Calculated properties

| compound | symmetry | system | theory | average volume per atom [A^3/atom] | observed |
|---|---|---|---|---|---|
| NaNbMoB₆ | R3m | - | r2SCAN | 9.1 | - |
| B₂C | P4/mmm | - | r2SCAN | 10.2 | - |
| Rb₂PtBr₆ | P-3m1 | - | r²SCAN+rVV10 | 31.5 | - |
| rhombohedral Sb | - | - | PBE+D3(BJ) | 29.7 | volume 29.96 Å³/atom (4 K, diffraction) |
| Li4Cu2S3 | Cmcm | - | r²SCAN+rVV10 | 16.0 | - |
| Co₃BeGa₂ | P4/mmm | - | r2SCAN | 10.5 | - |
| cubic CaZrF₆ | Fm-3m | - | r²SCAN+rVV10 | 19.2 | - |
| PtTe2 | P-3m1 | - | PBEsol | 24.2 | volume 24.43 Å³/atom (diffraction) |
| CdBiO₂Br | P2₁/m | - | PBEsol | 19.9 | - |
| Mo₂FeB₂ | P4/mbm | - | PBE | 10.5 | volume 10.60 Å³/atom (diffraction) |
| hcp Hf | P63/mmc | at 2 GPa | r2SCAN | 22.0 | Hf (P63/mmc) at ambient pressure: volume 22.35 Å³/atom (diffraction) |
| CsAuO2 | Im-3m | - | r2SCAN | 20.5 | - |
| B2 ZrRu | - | at 2 GPa | r2SCAN | 17.1 | ZrRu (Pm-3m) at ambient pressure: volume 17.16 Å³/atom (diffraction) |
| RbPN₂ | Fd-3m | - | r2SCAN | 13.1 | - |
| LiBaLaWO₆ | R3 | - | r2SCAN | 13.0 | - |
| RbLaNb₂O₇ | Imma | - | r2SCAN | 15.3 | - |
| Ge₅Si | I-4m2 | - | PBEsol | 22.3 | - |
| Sr₂Fe₂O₅ | Pmc2₁ | - | r2SCAN | 13.5 | Sr2Fe2O5 (Ima2): volume 13.57 Å³/atom (diffraction) |
| Ti₂PbC | P6₃/mmc | - | r2SCAN | 15.6 | - |
| rock-salt TaC | - | - | PBE | 11.2 | volume 11.04 Å³/atom (diffraction) |
| LaMg₃NiIn | Cmcm | - | PBE | 23.0 | - |
| gamma TiAl | - | - | r2SCAN | 16.1 | - |
| Ti2CS | P63/mmc | at 2.5 GPa | r2SCAN | 12.3 | Ti2CS (P63/mmc) at ambient pressure: volume 12.49 Å³/atom (diffraction) |
| Mg2PtSi | P63/mmc | - | r2SCAN | 16.8 | volume 16.73 Å³/atom (diffraction) |
| Fr₂YAcS₄ | R-3m | - | r2SCAN | 33.2 | - |
| SrCuZnH | P4/nmm | - | r2SCAN | 18.8 | - |
| Li4Mn2P2S | P4/nmm | - | r2SCAN | 16.1 | - |
| half-Heusler LiInSn | - | - | LDA | 23.9 | volume 24.80 Å³/atom (diffraction) |
| RbZrSF₃ | Pmma | - | r²SCAN+rVV10 | 21.0 | - |
| AlPO₄ | Cc | - | r²SCAN0 | 13.9 | AlPO4 (P3221): volume 12.88 Å³/atom (298 K, diffraction) |
| Pb2(CO3)F2 | C2 | - | r²SCAN+rVV10 | 14.6 | - |
| rutile HfO₂ | P4₂/mnm | - | PBE | 12.8 | HfO2 (P21/c): volume 11.53 Å³/atom (diffraction) |